The measured atomic electron affinity of V is 51 kJ/mol. The element Cr has an atomic electron affinity of 65 kJ/mol.